We ran DFT-PBEsol on tetragonal BaAu<sub>2</sub>P<sub>2</sub> (No. 139) and found that its volume per atom is 20.4 Å³ per atom.
We ran r2SCAN+rVV10 on orthorhombic PaSeBr (No. 59) and found that its volume per atom is 29.9 Å³ per atom.
We ran DFT-r2SCAN on orthorhombic MgBeSi<sub>2</sub>N<sub>4</sub> (No. 31) and found that its volume per atom is 9.4 Å³ per atom.
We ran DFT-r2SCAN on Li2Cu5Si4O14 (P-1) and found that its volume per atom is 10.8 Å³ per atom. Measurements on it find a volume of 10.82 Å³/atom (diffraction).
When tetragonal LaPdPtSb<sub>2</sub> (No. 129) is calculated with DFT-r2SCAN, the volume per atom is 23.0 Å³ per atom.
We ran DFT-PBEsol on BaPd2Ga (Pmmn) and found that its volume per atom is 22.9 Å³ per atom.
We ran DFT-r2SCAN on RuCuAl4 (C2/m) and found that its volume per atom is 13.8 Å³ per atom.
When tetragonal KCu<sub>4</sub>S<sub>3</sub> (No. 123) (-2% biaxial strain in the (001) plane) is calculated with DFT-r2SCAN, the volume per atom is 17.0 Å³ per atom.
We ran vdW-DF-cx on monoclinic SnBiS (No. 12) (at 1.5 GPa) and found that its volume per atom is 28.9 Å³ per atom.
When Pb3SSeTe (#12) is calculated with PET-MAD-S 1.6 (machine-learned potential), the volume per atom is 30.4 Å³ per atom.
We ran DFT-HSE06 on orthorhombic Cd<sub>2</sub>HgS<sub>3</sub> (No. 36) and found that its volume per atom is 25.7 Å³ per atom.
We ran PET-OMat-S (machine-learned potential) on CuAl2-type Ta<sub>2</sub>Ni and found that its volume per atom is 15.6 Å³ per atom. Experiment gives it a volume of 15.55 Å³/atom (diffraction).